Simulation summary

When Pd₂InGa (space group P4/mmm) is calculated with r²SCAN, the principal component of the electric field gradient at the palladium site is 0.36 ×10²¹ V/m², the (Vxx − Vyy)/Vzz at the Pd site is 0.00, the magnitude of the Pd quadrupole coupling constant is 5.79 MHz, the highest NQR transition frequency for Pd is 1.74 MHz, the principal component of the electric field gradient at the indium site is -3.48 ×10²¹ V/m² and the (Vxx − Vyy)/Vzz at the In site is 0.00. We ran r²SCAN on LiPa₂Pt₃ (space group C2/m) and found that its unscreened free-carrier plasma energy ħω_p is 3.37 eV, its unscreened plasma energy (minimum over polarisation directions) is 2.62 eV, its lowest-energy plasmon is 14.19 eV, its solar absorptance of an opaque sample is 44 %, its light transmittance τv of a 10 nm layer is 24 % and its width of the hyperbolic region is 0.00 eV. We ran r2SCAN+rVV10 on BaAu₂BiSb (space group P4/nmm) and found that its N_5d(EF) of Ba in states/(eV·Ba atom) is 0.28, its N_5d(EF) of Au in states/(eV·Au atom) is 0.13, its N_6s(EF) of Bi in states/(eV·Bi atom) is 0.036, its N_6p(EF) of Bi in states/(eV·Bi atom) is 0.57, its N_5s(EF) of Sb in states/(eV·Sb atom) is 0.017 and its N_5p(EF) of Sb in states/(eV·Sb atom) is 0.55. We ran r²SCAN on interstitial hydrogen (Hᵢ) in non-crystalline O₀.₆₃₆₄La₀.₁₈₁₈Hf₀.₁₈₁₈ (averaged over sites) (remark: the same calculation in HSE06 failed its lab check; a learned potential made the glass) and found that its ε(+1/0) − Ev is 3.79 eV, its ε(0/-1) − Ev is 1.83 eV and its ε(+1/-1) − Ev is 2.81 eV. We ran r²SCAN on dilute substitutional oxygen on the nitrogen site (O_N) in Ca₂W₂N₅ (space group C2/m) (remark: with a chemical potential of -0.28 eV for the replaced atom) and found that its solution energy relative to the elemental solute is -2.37 eV. Experimentally, CaMoO4 (I41/a) has a highest zone-centre phonon of 880 cm⁻¹ (scheelite, powder, Raman). We ran HSE on scheelite-type CaMoO4 (space group I41/a) (remark: without LO-TO splitting) and found that its highest-frequency Γ mode without LO–TO splitting is 927 cm-1. We ran r²SCAN on GeSi (space group P-3m1) (at 300 K) and found that its ω at 50% κph accumulation (100 nm grains) is 118 cm-1 and its ω at 90% κph accumulation (100 nm grains) is 239 cm-1. When P42/mnm RuO2(100) on P42/mnm ZnSb2O6(100) is calculated with r2SCAN+rVV10 (remark: this method failed a lab check: work of separation), the ideal work of separation (W_sep) is 3.21 J m-2.